| compound | symmetry | system | functional | V/N [A^3/atom] | experiment |
|---|---|---|---|---|---|
| braggite (Pt3PdS4) | - | - | HSE06 | 17.2 | - |
| Ga3GeCN3 | Pm | - | mBEEF | 11.4 | - |
| Y2NaSe3 | P6_3/mmc | - | r2SCAN | 25.2 | - |
| Th3Sb2N2 | C2/m | - | r2SCAN | 24.9 | - |
| Cu6ScSi2 | P4/mmm | - | r2SCAN | 13.2 | - |
| Ir2Sc6O | P2_1/c | - | r2SCAN | 18.6 | - |
| Al2Ca3O6 | R3c | - | r2SCAN | 13.5 | Al2Ca3O6 (Pm-3m): volume 13.43 Å³/atom (diffraction) |
| C10H8N2O5 | Ima2 | - | r2SCAN+rVV10 | 9.5 | - |
| ThCl4 | I4_1/a | - | PBEsol | 26.5 | ThCl4 (I41/amd): volume 26.88 Å³/atom (diffraction) |
| Nb2TaC | Cmmm | - | r2SCAN | 15.2 | - |
| SiB4O8 | C2 | - | r2SCAN | 8.1 | - |
| Ag2PdY3 | P4/mmm | under 1.5 GPa pressure | HSE06 | 22.9 | - |